{"compound": "La3Rh2Zn2Si4", "space_group": "Immm", "method": "r2SCAN", "energy above hull [meV/atom]": 22, "cohesive energy [eV/atom]": 4.91, "states at Fermi level [per eV per atom]": 0.51, "unenhanced Sommerfeld coefficient [mJ/(mol K²)]": 13.1, "density [g/cm³]": 6.55}
{"compound": "NiPt", "space_group": "Pm-3m, #221", "system": "double counting: fixed, bands: pbesol, kelvin: 600", "method": "PBEsol+DMFT at 600 K with a fixed double counting", "magnetic ions' share of the states at the poorer edge of the gap by DMFT, taken as 0 if there is no gap or a wide band sets it [%]": 0.00, "electronic heat capacity coefficient by DMFT [mJ/(mol K²)]": 13.4, "experiment": "Pt0.5Ni0.5 (alloy, disordered fcc, Fm-3m): Sommerfeld coefficient = 12.81 mJ/(mol K²) (polycrystal, disordered, low-temperature specific heat)"}
{"compound": "hexagonal Ni3Sn", "method": "PBEsol+DMFT", "electronic heat capacity coefficient γ [mJ/(mol K²)]": 6.992, "experiment": "Sommerfeld coefficient = 9 mJ/(mol K²) (from the heat capacity, on a polycrystal)"}
{"compound": "CaCo4In6", "space_group": "I-42m", "system": "(001) surface, 9.5 Å film", "method": "PBEsol+DMFT", "electronic heat capacity coefficient γ [mJ/(mol K²)]": 61.85}
{"compound": "Al3BaGa4", "space_group": "P4/mmm, #123", "method": "r2SCAN", "energy above hull [meV/atom]": 68, "cohesive energy [eV/atom]": 3.27, "states at Fermi level [per eV per atom]": 0.25, "unenhanced Sommerfeld coefficient [mJ/(mol K²)]": 4.72, "density [g/cm³]": 4.78}
{"compound": "Ag5Sr6Zn", "space_group": "Cmmm, #65", "method": "r2SCAN", "energy above hull [meV/atom]": 60, "cohesive energy [eV/atom]": 2.43, "states at Fermi level [per eV per atom]": 0.84, "unenhanced Sommerfeld coefficient [mJ/(mol K²)]": 23.8, "density [g/cm³]": 5.29}
{"compound": "Co5Pt2", "space_group": "C2/m", "method": "PBEsol+DMFT", "electronic heat capacity coefficient γ [mJ/(mol K²)]": 132.86}
{"compound": "B4Ir5Sc2", "space_group": "Fmmm, #69", "method": "r2SCAN", "energy above hull [meV/atom]": 53, "cohesive energy [eV/atom]": 6.95, "states at Fermi level [per eV per atom]": 0.30, "unenhanced Sommerfeld coefficient [mJ/(mol K²)]": 7.8, "density [g/cm³]": 12.59, "formation energy with spin-orbit coupling [eV/atom]": -0.718}
{"compound": "Li6TeO6 (lithium orthotellurate)", "space_group": "R-3, #148", "method": "r2SCAN", "isochoric heat capacity (50 K) [J/(mol K)]": 17, "isochoric heat capacity (100 K) [J/(mol K)]": 66, "isochoric heat capacity (200 K) [J/(mol K)]": 170, "isochoric heat capacity (298 K) [J/(mol K)]": 233, "isochoric heat capacity (600 K) [J/(mol K)]": 296, "isochoric heat capacity (1000 K) [J/(mol K)]": 313}
{"compound": "Co5Ti4W", "space_group": "P4/mmm, #123", "method": "PBEsol+DMFT", "electronic heat capacity coefficient γ [mJ/(mol K²)]": 34.27}
{"compound": "LaO9V3", "space_group": "P21/m, #11", "method": "r2SCAN+rVV10, harmonic, at constant volume", "harmonic heat capacity at 298 K by r2SCAN [J/(mol K)]": 234}
{"compound": "glassy B69C31 (density 2.101 g/cm³)", "method": "r2SCAN+rVV10", "remark": "a learned potential made the glass", "vibrational entropy at 300 K [k_B per atom]": 0.902, "zero-point energy [meV/atom]": 126}
{"compound": "NiRhSn2", "space_group": "P-3m1, #164", "method": "r2SCAN", "energy above hull [meV/atom]": 22, "cohesive energy [eV/atom]": 4.49, "states at Fermi level [per eV per atom]": 0.43, "unenhanced Sommerfeld coefficient [mJ/(mol K²)]": 4.08, "density [g/cm³]": 9.16, "formation energy with spin-orbit coupling [eV/atom]": -0.334}
{"compound": "FeHSn", "space_group": "Pmma, #51", "method": "PBEsol+DMFT", "electronic heat capacity coefficient γ [mJ/(mol K²)]": 20.046}
{"compound": "Se5Ti", "space_group": "Cmcm, #63", "method": "r2SCAN+rVV10", "vibrational entropy (50 K) [J/(mol K)]": 27.6, "vibrational entropy (100 K) [J/(mol K)]": 78.6, "vibrational entropy (200 K) [J/(mol K)]": 159.6, "vibrational entropy (298 K) [J/(mol K)]": 214.8, "vibrational entropy (600 K) [J/(mol K)]": 315.6, "vibrational entropy (1000 K) [J/(mol K)]": 391.8}
{"compound": "Au3Mg2Sc", "space_group": "P-3m1, #164", "method": "a learned potential, harmonic, at constant volume, without any electrons' part, on a structure that the potential relaxed and DFT didn't", "harmonic heat capacity at 298 K by a learned potential [J/(mol K)]": 142.2}